{"compound": "Cu2MnO4", "space_group": "P2_1/c, #14", "method": "r2SCAN meta-GGA", "crystallographic density D_x [g cm⁻³]": 6.09, "formation energy ΔE_cp relative to the most competing phases [meV atom⁻¹]": 43, "cohesive energy E_c [eV atom⁻¹]": 4.45}
{"compound": "NaHF2", "space_group": "I4/mcm", "method": "revPBE", "calculated band gap [eV]": 6.76}
{"compound": "BaZnSbF", "space_group": "P4/nmm", "method": "r2SCAN+rVV10", "formation energy [eV atom⁻¹]": -2.03}
{"compound": "Hf2ZrTiSi4", "space_group": "Pm, #6", "system": "at a (001) biaxial strain of +4.5%, indices referred to the ordered structure's axes", "method": "DFT (PBEsol)", "density of states within about 0.4 eV of the Fermi energy [states/eV per atom]": 0.338}
{"compound": "CdHgTe2", "space_group": "R3m", "system": "(11-20) surface, 4.6 Å film", "method": "PET-OMat-S+D3(BJ) (machine-learned potential)", "E_surf [J m-2]": 0.28}
{"compound": "Ca2NF", "space_group": "Fd-3m", "method": "HSE06 hybrid DFT", "calculated minimum vertical gap between the valence and conduction bands [eV]": 3.00}
{"compound": "RbK3Cl4", "space_group": "Im-3m, #229", "method": "r2SCAN meta-GGA", "electronic contribution to the dielectric constant from r2SCAN": 2.54}
{"compound": "CoNiBe3", "space_group": "P2/m, #10", "method": "r2SCAN meta-GGA", "mean atomic volume [Å³/atom]": 8.5}
{"compound": "BiSbSe2Te", "system": "sheet, two layers, parallel, Se over Te", "method": "r2SCAN+D3(BJ)", "unit-cell parameter a [Å]": 4.164, "mean nearest-neighbour (NN) spacing [Å]": 2.898, "thickness between the outermost atoms [Å]": 17.10, "vertical separation of the two layer centers [Å]": 9.905}
{"compound": "Be11SiB2C4", "space_group": "P-4m2, #115", "method": "r2SCAN meta-GGA", "mean atomic volume [Å³/atom]": 7.3}
{"compound": "zirconium(II) iodide", "space_group": "Pnma, #62", "method": "vdW-DF3-opt2", "formation energy [eV atom⁻¹]": -0.93, "expt.": "ZrI2 (phase not stated): formation enthalpy = -259.41 kJ/mol (298 K)"}
{"compound": "Ba2ZrPbO6", "space_group": "P4/mmm", "system": "on the lattice of Ba2TiPbO6", "method": "DFT (PBE)", "calculated minimum direct band gap [eV]": 1.500}
{"compound": "D019 Fe3Ge", "method": "r2SCAN meta-GGA", "maximum local magnetic moment [μ_B]": 2.67, "magnetization [T]": 1.81, "absolute spin polarisation at the Fermi level [%]": 25, "energy gain of the FM state over the most stable alternative spin configuration [meV per magnetic atom]": 66, "expt.": "ordered moment = 2 μB (hexagonal kagome, Mn3Sn type, for Fe), saturation moment per atom = 1.5 μB (hexagonal)"}
{"compound": "GaAlN2", "space_group": "R3m", "system": "+1% uniaxial strain along [1-100]", "method": "DFT (PBEsol)", "mean atomic volume [Å³/atom]": 11.0}
{"compound": "GaAlPSb", "space_group": "Pmm2, #25", "method": "PBE0@PBE", "calculated width of the largest electronic gap close to E_F [eV]": 1.437, "calculated energy separation between the highest filled and lowest empty states [eV]": 1.437}
{"compound": "perovskite-type ScRh3B", "method": "r2SCAN meta-GGA", "mean atomic volume [Å³/atom]": 13.7, "expt.": "volume = 13.56 Å³/atom (diffraction)"}